[measured] CdCr2S4 (spinel, Fd-3m, Z = 8): unit cell volume = 1058 Å³
[measured] Dy5Ir4Si10 (Sc5Co4Si10 type, P4/mbm, 38 atoms per cell): unit cell volume = 669.7 Å³
[measured] CoRh2S4 (spinel, Fd-3m, 56 atoms per cell): unit cell volume = 941.2 Å³
[measured] ScRh3 (Pm-3m, 4 atoms per cell, diffraction): unit cell volume = 59.23 Å³
[measured] HfN (Fm-3m, Z = 4, experimental value quoted from Structure Reports): unit cell volume = 92.35 Å³
[measured] YbFe2 (MgCu2 type (C15), Fd-3m, 24 atoms per cell): unit cell volume = 379.3 Å³
[measured] BeH2O2 (P212121, Z = 4, diffraction): unit cell volume = 147.6 Å³
[measured] TlI (CsCl type, Pm-3m, 2 atoms per cell): unit cell volume = 73.03 Å³
[measured] KLaTe2 (R-3m, hexagonal axes, Z = 3, diffraction): unit cell volume = 460.3 Å³
[measured] La4Ti3O12 (R-3, hexagonal axes, Z = 3, neutron powder diffraction refinement): unit cell volume = 702.7 Å³
[measured] H3C2SN (Pnma, Z = 12, 293 K, diffraction): unit cell volume = 1007 Å³
[measured] C12H7N3OS (Cc, Z = 4, 100 K, diffraction): unit cell volume = 1090 Å³
[measured] ZnSe (wurtzite, P63mc, Z = 2, 300 K): unit cell volume = 90.62 Å³
[measured] NaGaH4 (Cmcm, Z = 4, diffraction): unit cell volume = 319.6 Å³
[measured] C4H4O7N6 (P-1, Z = 2, 100 K, diffraction): unit cell volume = 467.5 Å³
[measured] TlHPd3 (Pm-3m, 5 atoms per cell, X-ray and neutron powder diffraction): unit cell volume = 67.08 Å³
[measured] SrZn5 (Pnma, 24 atoms per cell, diffraction): unit cell volume = 470.1 Å³
[measured] LaTi2Al20 (Fd-3m, 184 atoms per cell, 298 K, diffraction): unit cell volume = 3223 Å³
[measured] AlWO4 (C2/m, Z = 4, diffraction): unit cell volume = 234.8 Å³
[measured] ScCu2In (MnCu2Al type, Fm-3m, Z = 4): unit cell volume = 257.5 Å³
[measured] La3Ni2B2N3 (I4/mmm, 20 atoms per cell, diffraction): unit cell volume = 287.6 Å³
[measured] Rb2NiF6 (cubic, Fm-3m, Z = 4): unit cell volume = 603.4 Å³
[measured] NbNiAs2 (Pnma, Z = 4, diffraction): unit cell volume = 246.7 Å³
[measured] Tb2BiO2 (I4/mmm, Z = 2, powder X-ray diffraction): unit cell volume = 202.7 Å³
[measured] NaF (Fm-3m, Z = 4, 300 K, synchrotron powder XRD): unit cell volume = 99.52 Å³
[measured] Ti (bcc, Im-3m, 2 atoms per cell): unit cell volume = 36.59 Å³
[measured] C10H8ClO2 (P-1, Z = 2, 296 K, diffraction): unit cell volume = 445.3 Å³
[measured] Ba3NaIr2O9 (P63/mmc, 30 atoms per cell, diffraction): unit cell volume = 435 Å³
[measured] K2NaScF6 (cubic, perovskite-related, Fm-3m, 40 atoms per cell): unit cell volume = 610.2 Å³
[measured] CsNa2BO3 (Pmmn, 14 atoms per cell, single crystal, single-crystal four-circle diffraction): unit cell volume = 203.3 Å³
[measured] Ti3AlC2 (P63/mmc, 12 atoms per cell, powder, Powder XRD): unit cell volume = 153.5 Å³
[measured] CHON2 (Pbca, 80 atoms per cell, 296 K, diffraction): unit cell volume = 825.7 Å³